Computed values

Calculations on alpha-selenious anhydride with r2SCAN+rVV10 yield a volume of 14 Å³/atom. As measured, it has a volume of 14.65 Å³/atom (173 K, diffraction). With GW (G0W0@PBE), we obtain for trigonal InBAl$_2$N$_4$ [P3m1, No. 156] a theoretical smallest direct gap of 2.150 eV. With LDA, we obtain for 4H hexagonal metallic silver a volume of 16 Å³/atom. Experiment gives it a volume of 18.04 Å³/atom (diffraction). With r²SCAN, we obtain for monoclinic KSeO$_3$ [P2$_1$/m, No. 11] a density of 2.82 g/cm³, an energy above competing phases of 22 meV/atom and a cohesive energy of 3.65 eV/atom. Calculations on tetragonal Na$_2$PdH$_4$ [I4/mmm, No. 139] with r2SCANh yield a volume of 13 Å³/atom. Calculations on monoclinic Tl$_4$SrV$_2$O$_8$ [P2$_1$, No. 4] with r2SCAN+rVV10 yield a density of 6.79 g/cm³, an energy above competing phases of 36 meV/atom and a cohesive energy of 5.02 eV/atom. Calculations on half-Heusler TiPdGe with optB88-vdW yield a mean electron effective mass of 1.18 m_e. Calculations on La4MgO6Te [P4/mmm] with r²SCAN yield a density-of-states mass of the electrons of 2.51 mₑ, an electron mass in the lightest direction of 1.21 mₑ, an electrons' distance to the next band at their edge of 0.96 eV, a density-of-states mass of the holes of 5.33 mₑ, a hole mass in the lightest direction of 0.47 mₑ and a holes' distance to the next band at their edge of 1.35 eV. With r²SCAN, we obtain for rhombohedral EuSiF$_6$ [R-3, No. 148] a theoretical least direct gap of 1.60 eV. Calculations on CaCd(SeCN)4 [I-4] with r²SCAN yield a density of 3.02 g/cm³, an energy above competing phases of 332 meV/atom and a cohesive energy of 4.60 eV/atom. Calculations on monoclinic Pb$_2$VO$_2$(SeO$_3$)$_2$Cl [P2$_1$, No. 4] with G0W0@r2SCAN (with r2SCAN's spin-orbit coupling added) yield a theoretical least direct gap by G0W0 with spin-orbit coupling of 3.33 eV and a theoretical excess of the least direct gap over the band gap by G0W0 with spin-orbit coupling of 0.06 eV. With r2SCAN with spin-orbit coupling, by independent particles and with the shift to HSE06's gap, we obtain for monoclinic K$_3$CuAu$_2$As$_2$ [C2/m, No. 12] (gap: HSE06, wavelength: 589, thickness: 500) (remark: rough) an absorption coefficient at 589 nm with spin-orbit coupling of 13.77 per μm. With PET-OMAD-S (machine-learned potential), we obtain for cubic LaIn$_3$ [Pm-3m, No. 221] a longitudinal speed of sound in a polycrystal of 3.499 km/s, a transverse speed of sound in a polycrystal of 1.881 km/s and an elastic Debye temperature of 211.2 K. When it is measured, the Debye temperature is 170 K (AuCu3 type, calorimetric, fit to heat capacity over 7-300 K). Calculations on tetragonal SrRhSi [P4/nmm, No. 129] with GGA-PBE yield a density of 4.91 g/cm³, an energy above competing phases of -18 meV/atom, a cohesive energy of 4.74 eV/atom and a states at Fermi level of 0.48 per eV per atom. With r²SCAN, we obtain for TiMo2 [I4/mmm] a density of states within about 0.2 eV of the Fermi level of 0.761 states/eV per atom, a mean Fermi velocity of 4.854 10⁵ m/s, a shear modulus (Hill average) of 91.17 GPa, a Young's modulus (Hill average) of 237.9 GPa, an elastic constant C11 of 410.2 GPa and an elastic constant C12 of 96.04 GPa. With GGA-PBEsol, we obtain for rhombohedral AlBNAs [R3m, No. 160] (under biaxial strain of -1% in the (0001) plane) a bulk modulus of 164 GPa.